DFT results

At the r2SCAN meta-GGA level, Fe5Co3 in Cmmm shows an elastic shear modulus of 122 GPa, a modulus of elasticity of 304 GPa, a Poisson coefficient of 0.25, a density ρ of 8.30 g/cm3, an inverse volume compressibility of 203 GPa and a universal anisotropy factor A_U of 0.37.
According to r2SCAN+rVV10 with HSE06 band edges, the Cr2O3 (0001) [R-3c]/CdS (0001)A [P63mc] heterointerface has a valence band offset ΔE_v (positive if lower in CdS) of -0.60 eV and a conduction band offset ΔE_c (positive if lower in CdS) of 1.75 eV.
At the r2SCAN meta-GGA level, BaAu2O4 in I41/a (at 300 K) shows a phonon frequency below which 50% of the heat is carried for a grain size of 100 nm of 63 cm⁻¹ and a phonon frequency below which 90% of the heat is carried for a grain size of 100 nm of 150 cm⁻¹.
According to r2SCAN+rVV10, AgCuCdSnSe4 in I-4 has an E_f of -0.41 eV per atom.
At the r2SCAN meta-GGA level, a (103) slab of SrAu4Al8Si in P4mm (outermost layer Al, subsurface Al and Au) shows a work function Φ of 3.90 eV.
According to r2SCAN+U, CoTiRuO6 in P-31c has a density of states at the Fermi level of 0.29 per eV per atom.
According to r2SCAN + SOC, PNH2F2 in P21/c has a valence-band spin-splitting energy of 0.00 meV, an α (VB spin splitting) of 0.00 eV Å, a conduction-band spin splitting of 0.00 meV and a conduction-band spin-splitting coefficient α of 0.00 eV Å.
According to r2SCAN+rVV10, Sr2CuAl in R3m (remark: metallic, and in good metals electrons carry most of the heat) has a charge-carrier thermal conductivity LσT at room temperature calculated with r²SCAN of 17 W/mK, a ratio of bulk modulus to shear modulus of 2.77, a longitudinal wave speed c_L of 3.12 km s⁻¹, a shear wave velocity of 1.54 km s⁻¹, an average elastic wave velocity v_m of 1.73 km s⁻¹, a Debye temperature of 160 K and a minimum lattice thermal conductivity of 0.33 W/mK.
According to r2SCAN meta-GGA, Cd6PdO8 in Fm-3m has a minimum Pd–O interatomic distance of 2.02 Å and a minimum Cd–O interatomic distance of 2.33 Å.
According to r2SCAN + SOC, vacancy-ordered double perovskite Rb2TiBr6 has a band gap E_g including spin-orbit coupling (r2SCAN) of 1.62 eV.
At the HSE06 hybrid DFT level, RhSn2 in Fm-3m (on the lattice of PtSn2) shows a computed band gap E_g of 0.00 eV. Experimentally, unstrained RhSn2 (C16, I4/mcm) has a band gap of 0 eV (a metal, no gap).
At the DFT (PBEsol) level, A15 Nb3Ge in Pm-3n shows a V/N of 16.6 A^3/atom. In experiments on it, the volume is 17.25 Å³/atom (diffraction).
At the HSE12s level, a (100) slab of V7Co in I4/mmm (10.3 Å film) shows a work function Φ of 4.76 eV.
At the SevenNet-l3i5 (machine-learned potential) level, Na5HBr3F in Cm (remark: without LO-TO splitting) shows a top zone-centre optical mode of 701 cm⁻¹.
According to r2SCAN+U, Ca6MoO8 in I4/mmm has a total magnetic moment per atom of 0.00 Bohr magnetons per atom.
At the r2SCAN meta-GGA level, MgNiPt2 in Cmmm shows a minimum Mg–Pt interatomic distance of 2.67 Å and a minimum Ni–Pt interatomic distance of 2.67 Å.
At the r2SCAN meta-GGA level, ordered Hf0.5Zr0.5AuGa in P-6m2 shows an orbital-resolved DOS at E_F for Hf 5d (eV⁻¹ per Hf atom) of 0.63, an orbital-resolved DOS at E_F for Zr 4d (eV⁻¹ per Zr atom) of 0.70, an orbital-resolved DOS at E_F for Au 5d (eV⁻¹ per Au atom) of 0.084, an orbital-resolved DOS at E_F for Ga 4s (eV⁻¹ per Ga atom) of 0.006 and an orbital-resolved DOS at E_F for Ga 4p (eV⁻¹ per Ga atom) of 0.092.
At the r2SCAN+rVV10 level, Au2ZrTe3 in C2/m shows an EFG tensor eigenvalue V_zz for Zr of -3.22 ×10²¹ V/m², a zirconium electric field gradient (EFG) asymmetry parameter of 0.48, an abs(C_Q) for Zr of 13.7 MHz and a max. NQR freq. (Zr) of 3.95 MHz.
According to r2SCAN meta-GGA, YIr6Ge4 in P-6m2 has a CIELAB lightness L* of 75, an a* value of 0.00, a CIE 1976 b* coordinate of 1 and a chroma in the CIE L*a*b* colour space of 1.
At the r2SCAN with HSE06 band edges level, O on As's site in Be2Ge2As3P in C2 (site 4c at 0.25 0.24 0.22, in the growth that favours it most) shows a ΔH_f (E_F = E_VBM + E_g/2) of 3.73 eV.
At the DFT (PBEsol) level, HfTiCu in I4mm (remark: without LO-TO splitting) shows a top zone-centre optical mode of 247 cm⁻¹.
At the r2SCAN+rVV10 level, Na3HgBi in R3m shows a density ρ of 6.05 g/cm3, an E_hull (compound itself excluded from the hull) of 67 meV atom⁻¹ and a cohesive energy E_c of 1.69 eV per atom.
According to r2SCAN meta-GGA, SrAlTaO5 in C2/c has an elastic modulus c11 of 190 GPa, an elastic modulus c12 of 75.5 GPa, an elastic modulus c13 of 75.6 GPa, an elastic modulus c22 of 295 GPa, an elastic modulus c23 of 90.6 GPa and an elastic modulus c33 of 250 GPa.
According to r2SCAN+U, Tl3NpBr6 in P21/c has a total magnetic moment per atom of 0.40 Bohr magnetons per atom.